Compound, Symmetry, System, Functional, Remark, Result, expt.
TlAgPaTe3 (thallium silver protactinium telluride), Cmcm, -, r2SCAN+rVV10, -, mean atomic volume 32.0 A^3/atom, -
Mo3Te2S4, P3m1, -, r2SCAN with spin–orbit coupling, "The undoped crystal's own electrons and holes change the coefficient by 10 μV/K or more up to 10²⁰ per cm³ at 300 K, up to 10²¹ at 600 K and up to 10²¹ at 900 K, and the second set's often at heavier doping and lower temperature too. Those values, of which some even have their sign reversed, hang on the overlap, and on giving electrons and holes the same relaxation time. r2SCAN can close a real gap. HSE06 gives these bands no gap", undoped conductivity σ along lattice vector a divided by scattering time τ at room temperature 21 ×10¹⁸ per Ω m s; undoped conductivity σ along lattice vector a divided by scattering time τ at 600 K 27 ×10¹⁸ per Ω m s; undoped conductivity σ along lattice vector a divided by scattering time τ at 900 K 32 ×10¹⁸ per Ω m s, -
Zn3Ni2Mn4O12, C2/c, -, r2SCAN+U, -, mean atomic volume 10.3 A^3/atom, -
ordered CuAlTe1.5S0.5, C2, "missing sulfur atom, in the growth that favours it most", r2SCAN+rVV10 with HSE06 band edges, -, defect formation energy at mid-gap 2.02 eV, -
SrIn2O4, Pnma, -, vdW-DF2, -, a-axis lattice constant 10.142 Å; lattice parameter b 3.378 Å; lattice constant c 11.836 Å, "a = 9.809, b = 3.265, c = 11.449 Å (diffraction, on the paper's own axes)"
In3As5F12, P63mc, -, r2SCAN+rVV10, -, mean atomic volume 18.0 A^3/atom, -
Li2Ag4PbBr8 (lithium silver lead bromide), P-3m1, "wavelength: 266, thickness: 1200, diameter: 40, bias: 3, gap: HSE06, bands: semilocal", "a photodiode's simulation (drift-diffusion, with HSE06's gap and AMSET on r2SCAN's bands)", -, photodiode f_3dB 4.29 GHz; quantum efficiency under 266 nm illumination 100 %; bandwidth × quantum efficiency 4.29 GHz; saturation photocurrent per unit area 577.3 A/cm², -
Sr2NpHfO6 (strontium neptunium hafnium oxide), C2/m, -, DFT (r2SCAN), -, mean atomic volume 14.8 A^3/atom, -